Calculated properties

orthorhombic RbTlS (Pnma) / r2SCAN+rVV10 / volume 32.3 Å³/atom
tetragonal Rb2NaSbCl6 (I4/m) / r2SCAN+rVV10 / volume 29.1 Å³/atom
MgCu2-type CeOs2 / r²SCAN / volume 18.2 Å³/atom
orthorhombic YB2C (Pbam) / r2SCAN+rVV10 / volume 10.7 Å³/atom
Ti2RuAl (P4/mmm) / LDA / volume 14.5 Å³/atom
tetragonal KFe2S4 (I4/m) / r²SCAN / volume 23.7 Å³/atom
B2NAs (P-4m2) / PBE+D3(BJ) / volume 9.5 Å³/atom
α-Ta2C (P-3m1) / revPBE / volume 14.1 Å³/atom; vs measured: volume 13.77 Å³/atom (293 K, diffraction)
tetragonal CsLiZnSe2 (I-4m2) / r²SCAN / volume 26.0 Å³/atom
tetragonal CaNiGeH (P4/nmm) / r²SCAN / volume 15.3 Å³/atom; vs measured: volume 15.56 Å³/atom (diffraction)
cubic Mn3Ni12Rh8B6 (Fm-3m) / r²SCAN / volume 10.9 Å³/atom
orthorhombic K2Ni2CoF9 (Cmmm) / r2SCAN+U / volume 13.2 Å³/atom